First-principles data

| formula | symmetry | system | measured | method | result |
|---|---|---|---|---|---|
| Ca2PBr | R-3m | - | - | PET-OMAD-S (machine-learned potential) | softest optical mode frequency at q = 0 (negative if unstable) 76.13 cm⁻¹; mean linear thermal expansivity at 300 K 22.94 ppm/K; basal-plane linear expansion coefficient α⊥ at 300 K 16.16 ppm/K; linear thermal expansivity along c at 300 K 36.52 ppm/K; Gruneisen gamma at 300 K 1.654; constant-pressure heat capacity at 300 K 97.16 J/(mol K) |
| Mo2C | P-31m, trigonal | - | Mo2C (Pbcn): Sommerfeld coefficient = 5.61 mJ/(mol K²) (at a low temperature, from the heat capacity, on a polycrystal) | r²SCAN | superconducting pairing gap 2.5 meV; superconducting gap spread 30 %; London length λL 60 nm; ξ 17 nm; renormalized Sommerfeld coefficient γ0(1 + λep) 9.1 mJ/(K² mol of formula units); DOS at EF summed over both spin channels 0.64 per eV per atom |
| CoNi4Al5 | P3m1, trigonal | under 2 GPa pressure | - | PBEsol+DMFT | electronic specific heat coefficient Cel/T 22.58 mJ/(mol K²) |
| Sr2PN3 | Cmce, orthorhombic | - | - | r²SCAN | lattice vibrational entropy at 50 K 7.8 J/(mol K); lattice vibrational entropy at 100 K 31.2 J/(mol K); lattice vibrational entropy at 200 K 78.0 J/(mol K); lattice vibrational entropy at 298 K 117.0 J/(mol K); lattice vibrational entropy at 600 K 203.4 J/(mol K); lattice vibrational entropy at 1000 K 275.4 J/(mol K) |
| MgTi4O8 | F-43m | - | - | PBEsol+DMFT | electronic specific heat coefficient Cel/T 26.48 mJ/(mol K²) |
| Sc3Mo2Ge4 | Pnma, orthorhombic | - | - | r²SCAN | formation energy relative to the convex hull 44 meV/atom; cohesive energy (E_coh) 4.96 eV per atom; DOS(EF) 0.59 per eV per atom; γ_bare 12.60 mJ/(mol K²); crystallographic density Dx 6.59 g/cc |
| TmYb2(BO3)2 | C2/m, monoclinic | - | - | r²SCAN | formation energy relative to the convex hull 198 meV/atom; DOS(EF) 0.17 per eV per atom; γ_bare 4.5 mJ/(mol K²); crystallographic density Dx 8.52 g/cc; net magnetic moment excluding Tm 4f moments 0.00 μB per formula unit; formation energy with SOC -2.998 eV per atom |
| Ba2GeSe4 | Ama2 | - | - | r2SCAN+rVV10 | isochoric molar heat capacity at 50 K 81.9 J/(mol K); isochoric molar heat capacity at 100 K 131.6 J/(mol K); isochoric molar heat capacity at 200 K 160.3 J/(mol K); isochoric molar heat capacity at 298 K 168.0 J/(mol K); isochoric molar heat capacity at 600 K 172.9 J/(mol K); isochoric molar heat capacity at 1000 K 174.3 J/(mol K) |